Computed values

When Hg4S2SeTe (I-42m) is calculated with r2SCAN+rVV10, the cell volume per atom is 29 A^3/atom. When a nitrogen-for-carbon substitution (site 4 of 5) in GeC (P3m1) (1 in every 15 substituted) is calculated with r2SCAN meta-GGA, the unit cell dimension a is 3.230 Å, the unit-cell edge length c is 13.20 Å, the average nearest-neighbor distance at the 4-coordinate dopant site is 2.013 Å and the volumetric strain based on volume per atom is -0.080 %. When an yttrium-for-cerium substitution in stetindite (CeSiO4) is calculated with HSE06 hybrid DFT (remark: further charges may be stable), the charge-state transition level (-/+) referenced to the VBM is 0.44 eV and the charge-state transition level (-/+) under the CBM is 2.74 eV. When LiMgPdAgSb2 (Pmm2) is calculated with r2SCAN+rVV10, the smallest principal plasma frequency ħω_p is 5.00 eV, the intermediate-to-maximum principal plasma frequency ratio is 0.94, the integrated solar absorptance A_sol of an optically flat surface is 36 %, the daylight transmittance at a film thickness of 10 nm is 82 %, the plasmonic quality factor −ε_1/ε_2 at 633 nm is 2.05 and the reflectance (633 nm) is 71 %. When hcp Co (600 K) is calculated with r2SCAN meta-GGA, the median mean free path (MFP) of heat-conducting phonons is 4.6 nm, the median group speed of heat-conducting phonon modes is 2.7 km s⁻¹ and the median relaxation time of heat-carrying phonons is 1.6 ps. We ran HSE06 hybrid DFT on AlSiSbN4 (R3) and found that its calculated minimum direct band gap is 3.323 eV and its harmonic mean of the directional hole effective masses is 1.605 mₑ. We ran r2SCAN meta-GGA on Mg2Cd3S4Se (Imm2) (+0.75% biaxial strain in the (001) plane) and found that its unit cell dimension a is 4.169 Å, its lattice constant b is 4.177 Å, its unit-cell edge length c is 28.75 Å, its mass density is 3.935 g/cc, its nearest-neighbor distance averaged over all atoms is 2.508 Å and its shortest Se–X distance (X in the first shell) is 2.559 Å. When 189Os Mössbauer spectroscopy of CsLiOsH6 (Cm) is calculated with r2SCAN meta-GGA, the δ(Os) relative to the ¹⁸⁹Ir source is 0.34 mm/s. When CaAuInAl (C2/m) is calculated with r2SCAN meta-GGA, the imaginary part of the dielectric constant due to interband transitions at 3 eV is 15 and the imaginary part of the dielectric constant due to interband transitions at 5 eV is 4.7. We ran r2SCAN meta-GGA on ScZn3 (Cmcm) and found that its density of states at the Fermi level is 0.41 per eV per atom. We ran r2SCAN meta-GGA on AlTaO4 (I41md) and found that its centroid of the Al-projected phonon DOS is 383 cm-1, its centroid of the Ta-projected phonon DOS is 176 cm-1 and its centroid of the O-projected phonon DOS is 491 cm-1. When Ba5V4O15 (P-3m1) is calculated with r2SCAN meta-GGA, the lowest ω_opt(Γ) (< 0 if imaginary) is -333.5 cm-1. We ran HSE06 hybrid DFT on a zirconium-for-lanthanum substitution in double perovskite La2MgGeO6 and found that its charge-state transition level (0/+) referenced to the VBM is 4.97 eV, its charge-state transition level (0/+) under the CBM is 1.02 eV, its charge-state transition level (-/0) referenced to the VBM is 5.30 eV, its charge-state transition level (-/0) under the CBM is 0.70 eV, its charge-state transition level (2-/-) referenced to the VBM is 5.60 eV and its charge-state transition level (2-/-) under the CBM is 0.39 eV. When InRh3O6 (Cmmm) is calculated with HSE06 hybrid DFT, the largest absolute integrated magnetization in any Rh atomic sphere is 0.92 Bohr magnetons. We ran r2SCAN meta-GGA on Fe2IrAl (F-43m) and found that its Fe 3d PDOS per atom integrated over occupied states is 6.7, its E_F-referenced center of mass of the occupied Fe 3d partial DOS is -2.64 eV, its Ir 5d PDOS per atom integrated over occupied states is 8.2, its E_F-referenced center of mass of the occupied Ir 5d partial DOS is -3.49 eV, its Al 3p PDOS per atom integrated over occupied states is 2.5 and its E_F-referenced center of mass of the occupied Al 3p partial DOS is -4.12 eV. When SrSn2Sb (P4/mmm) is calculated with r2SCAN+rVV10, the V_zz(Sb) is 26.9 ×10²¹ V/m², the Sb-site field-gradient asymmetry parameter is 0.00, the Sb quadrupolar coupling constant C_Q (absolute value) is 353 MHz and the highest ν_NQR(Sb) is 106 MHz. We ran r2SCAN+rVV10 with HSE06 band edges on cubic BaTe(100) covered by α-Al(100) (remark: this method failed a lab check: a barrier's change between two metals on one substrate) and found that its Φ_Bn is 0.674 eV and its Φ_Bp is 1.37 eV. When YScH2Cl4 (P-6m2) is calculated with r2SCAN+rVV10, the E_hull is 23 meV atom⁻¹, the cohesive energy per atom is 4.29 eV per atom and the mass density is 3.17 g/cc. We ran r2SCAN+rVV10 on AgMg2InS4 (Cm) and found that its shear modulus G is 16 GPa and its Young's modulus is 45 GPa. When MgCaSe2 (R3m) is calculated with PET-OMat-S (machine-learned potential), the lowest ω_opt(Γ) (< 0 if imaginary) is 39.62 cm-1, the mean phonon thermal conductivity κ_ph at a temperature of 300 K is 4.806 W m⁻¹ K⁻¹, the κ_L perpendicular to c at 300 K is 5.468 W m⁻¹ K⁻¹, the c-axis lattice thermal conductivity at 300 K is 3.479 W m⁻¹ K⁻¹ and the lattice thermal conductivity (κ_xx + κ_yy + κ_zz)/3 at 300 K with one isotope per element is 4.929 W m⁻¹ K⁻¹. When CsPbBr3 (Cmcm) (+1.2% (010) biaxial strain) is calculated with DFT (PBEsol), the ε_s is 18. When unstrained CsPbBr3 (Pnma) is measured, the static permittivity is 20.5 (MHz dielectric measurement). We ran r2SCAN+rVV10 on SnHCl3 (P21/c) and found that its E_hull is 30 meV atom⁻¹, its cohesive energy per atom is 2.90 eV per atom, its mass density is 2.84 g/cc and its formation energy per atom including spin-orbit coupling is -0.948 eV per atom. When MnFeIr2 (P4/mmm) is calculated with r2SCAN meta-GGA, the avg. Bader charge (Mn) is 0.89 e, the avg. Bader charge (Fe) is 0.75 e and the avg. Bader charge (Ir) is -0.82 e. We ran r2SCAN meta-GGA on CuMg31O32 (Pm-3m) and found that its n-type DOS effective mass is 9.9 mₑ, its conduction band effective density of states N_c at 300 K is 7.9e+20 cm^-3, its separation between the lowest conduction band and the next one of the same spin is 3.26 eV, its absolute energy difference between the majority- and minority-spin conduction band edges is 3.25 eV, its effective mass of holes is 38 mₑ and its valence band DOS mass is 7.8 mₑ.